Calculated properties

At the rSCAN level, rhombohedral germanium telluride (ε_biax = -0.75% in the (0001) plane) shows a V/N of 27.7 A^3/atom. In the lab, unstrained GeTe (Fm-3m) shows a volume of 27.27 Å³/atom (diffraction).
According to HSE06, Pb2B5O9I (Pnn2) has a calculated direct band gap of 4.15 eV.
According to PBEsol, AsBIn2Sb2 (I-4m2, #119) (remark: without LO-TO splitting) has a highest phonon wavenumber at q = 0 (without LO–TO splitting) of 475 1/cm.
According to PBEsol, hexagonal LaCl3 (P63/m) (-1.5% biaxial strain in the (0001) plane) has an a of 7.316 Å, a cell parameter along the c axis of 4.367 Å, a volumetric mass density of 4.024 g/cm3, a mean nearest-neighbor separation of 2.894 Å, a distance from chlorine to the closest atom in its first coordination shell of 2.894 Å and a distance from Cl to its farthest first-shell neighbor of 2.925 Å. Measurements on unstrained LaCl3 (P63/m) find a = 7.483, c = 4.375 Å and a density of 3.84 g/cm³ (given as specific gravity).
At the r2SCAN+rVV10 level, Cs2LiNbS4 (Fddd) shows a calculated direct band gap of 2.65 eV.
According to r2SCAN, Tl2PdBr6 (R-3) has a high-frequency dielectric constant ε∞ (r2SCAN) of 6.48.
According to LDA, a 2D sheet of GeS4Sn (I4_1/a, #88) (1-layer) has a cleavage energy of 0.23 J m-2.
At the revPBE level, a (100)-oriented β-silver selenide surface (4.5 Å thin film) (remark: doubtful: it includes the strain energy of another functional's geometry) shows a surface energy σ of 0.08 J m-2.
According to r2SCAN+rVV10, Cs2TlCuF6 (Cmmm) has a magnetic moment per atom of 0.00 μB per atom.
According to r2SCAN, NiCr2Se2S2 (C2/m) has a site magnetic moment (max.) of 2.65 Bohr magnetons, a Js of 0.00 T and a min(E_non-FM) − EFM of -51 meV per magnetic atom.
According to a learned potential, quasi-harmonic to first order, on a structure that the potential relaxed and DFT didn't, the Na-Ho-In compound NaHoIn6 (Fm-3m, #225) has an αL (directional avg., 300 K, ML potential) of 22.9 ×10⁻⁶ K⁻¹, a mean Grüneisen constant at 300 K using a machine-learned force field of 1.96, a thermal pressure coefficient at 300 K from a machine-learning potential of 3.31 MPa/K, a linear thermal expansion coefficient along the a axis at 300 K from a machine-learning potential of 22.9 ×10⁻⁶ K⁻¹, a MLIP-predicted axial thermal expansion coefficient αb at 300 K of 22.9 ×10⁻⁶ K⁻¹ and a MLIP-predicted c-axis CTE at 300 K of 22.9 ×10⁻⁶ K⁻¹.
At the r2SCAN+rVV10 level, Sr2PbO3 (strontium lead oxide) (C2, #5) shows a formation energy per atom of -2.43 eV atom⁻¹.